Computed values

According to non-SCC DFTB (tight binding), silica (Pna21) (+3% equibiaxial strain in (001)) has a strain-induced change in total energy of 4.441 meV/atom and a half-trace of the in-plane stress tensor (compression negative) of 1.701 GPa. According to DFT (PBEsol), Pd3Lu (Pm-3m) has a density of electronic states g(E) within roughly 0.2 eV on either side of the Fermi level of 0.645 states/eV per atom, a mean Fermi speed of 3.867 10⁵ m/s, a G_VRH of 67.42 GPa, an E_Hill of 177.0 GPa, a second-order elastic constant C11 of 216.5 GPa and a second-order elastic constant C12 of 128.0 GPa. According to a learned potential, at 300 K with vibrations, on a structure that the potential relaxed and DFT didn't, Ca4Rh6TlP6 (Im-3m) has a V(300 K) from an ML potential including phonons of 17.36 Å3/atom. At the DFT (r2SCAN) level, lithium tetrafluoroborate (I-4) shows a volume of 14.7 Å3/atom. As measured, LiBF4 (P3121) has a volume of 12.67 Å³/atom (200 K, diffraction). According to DFT (PBEsol), HfIr3 (Pm-3m) has a unit cell dimension a of 3.923 Å, a calculated density of 20.76 g/cm^3 and a mean distance to the closest neighbouring atom of 2.774 Å. Measurements on it find a = 3.933 Å. At the hybrid DFT (HSE06) level, Al2GeS4 (I4) shows a theoretical smallest direct band-gap energy E_g,dir of 2.99 eV. At the DFT-LDA level, a nanosheet of graphite (carbon) (P63/mmc) (1L) shows an energy of cleavage of 0.15 J m-2. At the r2SCAN+rVV10 level, K2I3Br (C2/m) shows a volume of 42.6 Å3/atom. At the r2SCAN+D3 level, Nb3SI7 (P3m1) shows a calculated density of 5.87 g/cm^3 and an E_compound − E_competing phases of -34 meV/atom. At the HSE06 with spin-orbit coupling level, BiTeBr (P3m1) shows an energy gap E_g from the HSE06 hybrid functional with spin–orbit interaction of 0.66 eV, a HSE06 spin-splitting energy ΔE at the VBM of 191 meV, a Rashba parameter at the valence band maximum (HSE06) of 2.29 eV Å, a HSE06 VB-edge uniaxial spin fraction of 50 %, an overall weight of one spin axis in the VB-edge spin texture with the HSE06 hybrid functional of 50 % and a HSE06 spin-splitting energy ΔE at the CBM of 141 meV. Experimentally, it has a band gap of 0.62 eV. At the DFT (PBE) level, LiNiGa2 (Fm-3m) shows a volume of 13.0 Å3/atom. According to DD-RSH-CAM, Mg7O6(OH)2 (P-3m1) has a theoretical band gap of 8.37 eV. According to DFT (PBE), CoFe3O6 (R3) has a net spin moment of 0.50 Bohr magnetons per atom. At the DFT (r2SCAN) level, LaAcN3 (I213) shows an E_form of -1.01 eV per atom. According to hybrid DFT (HSE06), Ba5O4(O2) (I4mm) has a theoretical smallest direct band-gap energy E_g,dir of 3.52 eV. At the DFT (r2SCAN) level, Ga3AsS2 (P3m1) (remark: or more) shows a highest hole effective mass in any crystal direction of 50 m0. According to DFT (PBE), TaVO5 (I4mm) has a volume of 17.2 Å3/atom. Measurements on TaVO5 (Pnma) find a volume of 16.19 Å³/atom (diffraction). According to vdW-DF-cx, HfNiSi (F-43m) has a second-order elastic constant C44 of 92.70 GPa, a polycrystalline Poisson's ratio ν (Hill average) of 0.265, a polycrystalline longitudinal elastic wave velocity v_l of 5.582 km s⁻¹, a transverse acoustic velocity v_T in polycrystalline form of 3.159 km s⁻¹ and a Debye temperature Θ_D from the average sound velocity of 416.3 K. According to PBEsol+DMFT at 600 K with no U on the anions and a fixed double counting, NiNbN2 (C2/m) (double counting: fixed, kelvin: 600) has a share of the density of states projected onto magnetic ions at the poorer gap edge in dynamical mean-field theory (0 if there is no gap or a wide band sets it) of 0.0 %. At the r2SCAN level, sodium-doped SnO with a dopant concentration of 10^18.8 cm⁻³, grown at 500 °C and anion share 1 shows a log₁₀ of the free-hole density n_h in cm⁻³ of 19.38, an acceptor ionization energy E_A of 0.0606 eV and a supersaturation expressed as a chemical potential difference of -0.213 eV. According to r2SCAN+rVV10, CaAl2Te4 (I-4) has a lowest zone-center optical phonon frequency of 55 cm⁻¹ and a maximum zone-center phonon frequency with LO-TO splitting of 360 cm⁻¹. According to DFT (r2SCAN), Li2TlLuO4 (Pmc21) has an ε(0) of 15.8. At the r2SCAN+rVV10 level, TaO2Cl2 (P-1) shows a calculated density of 4.69 g/cm^3 and an E_coh per atom of 5.50 eV per atom. At the HSEsol level, Mg2SiS4 (Fd-3m) shows a theoretical band gap of 2.18 eV.